Praseodymium
First ionization energy: 5.47 eV

Neodymium
First ionization energy: 5.53 eV

Promethium
First ionization energy: 5.58 eV

Samarium
First ionization energy: 5.64 eV